Within DD-r2SCANH with spin-orbit coupling, β-InSe (space group P63/mmc) is found to have a theoretical band-gap energy of 1.4 eV. As measured, it has a band gap of 1.34 eV (12 K, photoluminescence).
Within DFT-r2SCAN, Cu1 O7 S2 (space group P-1, no. 2) is found to have a maximum site-projected spin moment of 0.744 μ_B.
Within r2SCAN+rVV10 with HSE06 band edges, 1L-HfSSe/1L-hafnium disulfide is found to have a ΔEc (HfSSe relative to HfS₂) of 0.0780 eV.
Within r2SCAN+rVV10, KAgInBr6 (space group P312) is found to have a magnetization of 0.040 T and a Fermi-level spin polarization of -100 %.
Within DFT-r2SCAN, Sr3Ti2VN6 (space group P4/nmm) is found to have a shear modulus of elasticity of 52 GPa and a modulus of elasticity of 137 GPa.
Within r2SCAN+U, Al1 Cr1 O4 (space group Cmmm, no. 65) is found to have an interband part of Im ε(ω) at a photon energy of 0.5 eV of 6.6, an interband part of Im ε(ω) at a photon energy of 0.75 eV of 13, an interband part of Im ε(ω) at a photon energy of 1 eV of 11, an interband part of Im ε(ω) at a photon energy of 1.25 eV of 13, an interband part of Im ε(ω) at a photon energy of 1.5 eV of 12 and an interband part of Im ε(ω) at a photon energy of 2 eV of 5.0.
Within r2SCAN+U, Mn2 O6 P1 Sb1 (space group Pnma, no. 62) is found to have a ΔEf of -2.2 eV per atom.
Within DFT-r2SCAN, CuAl2-type iron distannide is found to have a Fe-projected mean phonon frequency of 173 cm⁻¹ and a Sn-projected mean phonon frequency of 113 cm⁻¹.
Ca_K in potassium periodate (space group I4₁/a, no. 88) (at the chemical potentials of the host's decomposition phases) was studied in r2SCAN with HSE06 band edges (remark: further charges may be stable), where its E_f(q = +1, EF = E_VBM) equals -2.21 eV.
UScTc2 (space group P4/mmm) was studied in DFT-r2SCAN, where its avg. Bader vol. (U) equals 18.4 Å3, its avg. Bader vol. (Sc) equals 11.2 Å3 and its avg. Bader vol. (Tc) equals 21.2 Å3.
Within SevenNet-l3i5 (machine-learned potential), Hg3 Mg1 S2 Se2 (space group R-3m, no. 166) is found to have an atomic volume of 22 Å³/atom.
a L10 CrPt(101) slab was studied in DFT-r2SCAN, where its surface energy equals 2.1 J/m2.
Hf1 Mo1 Pt1 Zr1 (space group P4mm, no. 99) was studied in DFT-r2SCAN, where its unscreened intraband plasma energy equals 4.72 eV, its minimum Drude plasma frequency over polarization directions equals 4.21 eV, its lowest plasmon energy equals 13.51 eV, its opaque-surface solar absorptance α_sol equals 40 %, its VLT (10 nm film) equals 18 % and its width of the hyperbolic region equals 0.00 eV.
Gd1 Rh3 Si2 (space group P6/mmm, no. 191) was studied in DFT-r2SCAN, where its theoretical band-gap energy equals 0.0 eV.
Within DFT-r2SCAN, As1 Cu1 O2 (space group C2, no. 5) is found to have an energy difference ΔE (non-polar reference minus polar structure) of 69.3 meV atom⁻¹.
Al4 O9 Sr3 (space group P-1, no. 2) was studied in DFT-r2SCAN, where its electron Fröhlich coupling constant equals 2.64, its conduction-band polaron binding energy equals 145 meV, its electron-polaron mass m_pol equals 0.75 m_0, its Fröhlich polaron coupling constant for holes equals 11.6 and its average LO phonon energy equals 53 meV.
Within r2SCAN+rVV10, Pbam Y4C5(010) on P21/m V2O5(001) (remark: this method failed a lab check: work of separation) is found to have a work of separation of 4.19 J/m2.
Sc2GaSn3 (space group I41/amd) was studied in DFT-r2SCAN, where its interband part of Im ε(ω) at a photon energy of 0.5 eV equals 80, its interband part of Im ε(ω) at a photon energy of 0.75 eV equals 61, its interband part of Im ε(ω) at a photon energy of 1 eV equals 59, its interband part of Im ε(ω) at a photon energy of 1.25 eV equals 37, its interband part of Im ε(ω) at a photon energy of 1.5 eV equals 27 and its interband part of Im ε(ω) at a photon energy of 2 eV equals 21.
MgSn2O3 (space group C2/m) (-2% biaxial strain in the (001) plane) was studied in DFT (LDA), where its directional harmonic mean hole mass ⟨1/mh*⟩⁻¹ equals 0.996 m_0.
K1 Se2 V1 (space group R-3m, no. 166) was studied in DFT-r2SCAN, where its total magnetic moment per atom equals 0.5 Bohr magnetons per atom.
Within DFT-PBEsol, Cd7 S6 Se1 (space group R3m, no. 160) is found to have a bulk modulus B of 60 GPa.
Al1 Ga1 (space group R-3m, no. 166) was studied in MACE-MPA-0 (machine-learned potential) (remark: without LO-TO splitting), where its highest phonon wavenumber at q = 0 (without LO–TO splitting) equals 218 cm⁻¹.
N3 Si1 Ti4 (space group P6₃/mmc, no. 194) was studied in DFT-r2SCAN, where its total magnetic moment per atom equals 0.0 Bohr magnetons per atom.
Within r2SCAN + spin-orbit coupling, As1 Br6 Na2 Tl1 (space group R3, no. 146) is found to have a spin splitting ΔEVB of 5 meV, a coefficient α of the SOC-induced valence-band spin splitting of 0.17 eV Å, a conduction-band spin splitting of 49 meV and a linear spin-splitting coefficient of the conduction band of 0.54 eV Å.
As_Ho in holmium orthoarsenate (space group I4₁/amd, no. 141) was studied in r2SCAN with HSE06 band edges (remark: further charges may be stable), where its ZPL energy for electron capture by the +1 charge state equals 4.96 eV, its relaxation energy for electron capture in charge state +1 equals 0.78 eV, its mean phonon energy of the q → q − 1 electron-capture transition with q = +1 equals 76 meV, its lower bound to the Huang-Rhys S factor for electron capture at a centre in charge state +1 equals 10.4, its classical NMP barrier (e⁻ capture, initial charge state +1) equals 5.55 eV and its free-to-bound emission peak (radiative electron capture, initial q = +1) equals 4.18 eV.
Within DFT (LDA), Al1 Au1 Pd2 (space group P4/mmm, no. 123) (remark: without LO-TO splitting) is found to have a highest phonon wavenumber at q = 0 (without LO–TO splitting) of 334 cm⁻¹.
Within AM05, Bi1 K2 Te4 Y1 (space group P2/m, no. 10) is found to have an atomic volume of 36 Å³/atom.
Ba1 Cu1 Sc1 Te3 (space group Cmcm, no. 63) was studied in r2SCAN+rVV10, where its avg. Bader vol. (Ba) equals 27.5 Å3, its avg. Bader vol. (Cu) equals 15.5 Å3, its avg. Bader vol. (Sc) equals 11.9 Å3 and its avg. Bader vol. (Te) equals 39.6 Å3.
The (0001) surface of CrRh2 (space group P63/mmc) (6.4 Å film) was studied in r2SCAN+rVV10, where its density of states within about 0.2 eV of the Fermi energy equals 0.659 states/eV per atom.
Holes in NaGaCr2O8 (space group C2/m) was studied in HSE06 + spin-orbit coupling, where its Seebeck coefficient at 600 K and a carrier concentration of 1e+18 cm⁻³ equals 755 uV/K, its Seebeck coefficient at 600 K and a carrier concentration of 1e+19 cm⁻³ equals 556 uV/K, its Seebeck coefficient at 600 K and a carrier concentration of 1e+20 cm⁻³ equals 358 uV/K and its Seebeck coefficient at 600 K and a carrier concentration of 1e+21 cm⁻³ equals 164 uV/K.
Ir2 Zn3 (space group P-3m1, no. 164) was studied in DFT-PBEsol, where its G_VRH equals 53.22 GPa, its E_Hill equals 143.8 GPa, its C11 equals 243.3 GPa, its C12 equals 131.6 GPa, its C13 equals 88.45 GPa and its C33 equals 349.7 GPa.
Within r2SCAN+rVV10, titanium hydride (101)/Sr₃Ti₂O₇(001) (remark: this method failed a lab check: work of separation) is found to have a work of separation of 0.96 J/m2.